Computed values

RbFeScF6 (C2) by r2SCAN+U -> net spin moment 0.44 μ_B/atom
monoclinic NaMnO2 by r2SCAN+U -> net spin moment 0.00 μ_B/atom
NiRuF6 (P312), -1% [1-100] uniaxial strain by GGA-PBEsol -> net spin moment 0.50 μ_B/atom
GaTi4Si3Se4 (P-42m) by r²SCAN -> net spin moment 0.00 μ_B/atom
BaNb2O3(PO4)2 (R-3m) by r²SCAN -> net spin moment 0.00 μ_B/atom
Eu2GeO4(CO3) (P-1) by r²SCAN -> net spin moment 1.09 μ_B/atom
Ba8MgAg2 (Cm) by r²SCAN -> net spin moment 0.02 μ_B/atom
Zr2Co2Au (Immm) by r2SCAN+SOC -> net spin moment 0.15 μ_B/atom
Tl5US5 (C2/m) by r2SCAN+rVV10 -> net spin moment 0.00 μ_B/atom
Nb3AlC2 (P6_3/mmc) by r²SCAN -> net spin moment 0.00 μ_B/atom
RbLi2Bi3Te3S3 (C2/m) by r2SCAN+rVV10 -> net spin moment 0.00 μ_B/atom
CuMg2IrO6 (P2_1/c) by r²SCAN -> net spin moment 0.00 μ_B/atom
ScGeTe4 (Cmc21) by r2SCAN0 -> net spin moment 0.00 μ_B/atom
NbFe2Pt (P4/mmm) by r²SCAN -> net spin moment 0.72 μ_B/atom
V2IrNi2Si4 (P3m1) by rMS-RPBEl -> net spin moment 0.19 μ_B/atom
TiTa2W3RuOs2Sn (P4/nmm) by r2SCANh -> net spin moment 0.00 μ_B/atom
Ru4IrCo (P3m1), -2.4% [11-20] uniaxial strain by BEEF-vdW -> net spin moment 0.24 μ_B/atom
CuGePSe (R3m) by r²SCAN -> net spin moment 0.00 μ_B/atom
CaNiScO4 (P2_1/c) by r2SCAN+U (remark: the magnetic order is undecided) -> net spin moment 0.14 μ_B/atom
La3Cu2Ge3 (Cmcm) by r²SCAN -> net spin moment 0.00 μ_B/atom
Dy6In2C (Fm-3m) by r²SCAN (remark: 4f moments left out) -> net spin moment 0.00 μ_B/atom
Ag3AsS4 (I-42m) by r2SCAN+rVV10 -> net spin moment 0.00 μ_B/atom
MnFeB2 (P2_1/m) by r²SCAN -> net spin moment 1.04 μ_B/atom; vs experimental value: MnFeB2 (alloy, Pnma): saturation moment per atom = 0.6816 μB (magnetometry)
antiperovskite Ti3TlC by r²SCAN -> net spin moment 0.00 μ_B/atom